Calculated properties

With DFT-HSE06, we obtain for the O 1s core level of ZnO in F-43m a core-electron binding energy (CEBE) measured from the VB top of 527.35 eV.

With r²SCAN with HSE06 band edges, we obtain for a vacancy on the Ga sublattice (VGa) in CdGaAsS in R3m (defect formation energy minimized over growth conditions) a formation energy with the Fermi level at midgap of 3.26 eV.

Calculations on intermetallic CaLa₈Rh₄ in C2/m with DFT-r2SCAN yield a calculated band gap Eg of 0.0 eV.

Calculations on MgZnPN₃ in Cm (superlattice period 2 + 2) with N12 yield an electron effective mass of 0.41 m0.

With r²SCAN+rVV10, we obtain for C6HN2OS4 in Fdd2 a principal EFG component Vzz at the H site of 2.91 ×10²¹ V/m², a hydrogen electric field gradient (EFG) asymmetry parameter of 0.11, a H NQCC (absolute value) of 0.201 MHz, a highest H NQR frequency of 0.156 MHz, a principal EFG component Vzz at the O site of -15.5 ×10²¹ V/m² and an oxygen electric field gradient (EFG) asymmetry parameter of 0.21.

With r²SCAN+rVV10, we obtain for the yttrium indium sulfide Y₄InS₂ in Cmcm a S NQCC (absolute value) of 1.97 MHz and a highest S NQR frequency of 1.08 MHz.

Calculations on 4H hexagonal Ag with DFT-HSE06 yield an average volume per atom of 18 Å3/atom. Measurements on it find a volume of 18.04 Å³/atom (diffraction).

With a hydrogen-like model (on r²SCAN's band mass), we obtain for a La dopant on a Zn site (LaZn) in ZnAl₂O₄ spinel in Fd3̄m (remark: a hydrogen-like estimate) a donor ionisation energy EC − ED calculated with DD-RSH-CAM of 0.07 eV and a deepest defect level from the nearest band edge (DD-RSH-CAM) of 0.07 eV.

With DFT-r2SCAN, we obtain for the rubidium tungsten oxide Rb₂W₂O₇ in P2₁/c an effective mass mn* for electrons 2° away from [101̄] of 1.0 m0 and an effective mass mn* for electrons 26° away from [101] of 1.2 m0.

With DFT-r2SCAN, we obtain for LaHfSbO₆ in P312 (at a temperature of 600 K) a κ_lat of 3.1 W m-1 K-1, an isotopically pure κph of 3.1 W m-1 K-1, a lattice thermal conductivity at a grain size of 100 nm of 2.5 W m-1 K-1, a thermal diffusivity of the lattice of 1.1 mm²/s, a CV of 2.67 MJ/(m³ K) and an anharmonic phonon linewidth as a percentage of phonon frequency (weighted by heat capacity) of 3.0.

With r²SCAN+U, we obtain for ErCrTeO₆ in P3̄1c a mean vibrational wavenumber of the Er sublattice of 125 cm⁻¹, a mean vibrational wavenumber of the Cr sublattice of 334 cm⁻¹, a mean vibrational wavenumber of the Te sublattice of 264 cm⁻¹ and a mean vibrational wavenumber of the O sublattice of 476 cm⁻¹.

With r²SCAN+rVV10 shifted to the HSE06 gap, we obtain for BaO in P63/mmc a direct-transition absorption onset at α = 1 × 10⁴ cm⁻¹ of 4.10 eV, a calculated onset–gap separation (E_onset − E_gap) of 0.61 eV, a direct-transition absorption onset at α = 10 × 10⁴ cm⁻¹ of 5.14 eV, an absorption coefficient at 589 nm from direct transitions of 0.00 per μm and a photovoltaic efficiency limit of a 0.5 μm film from direct optical transitions of 0.0 %.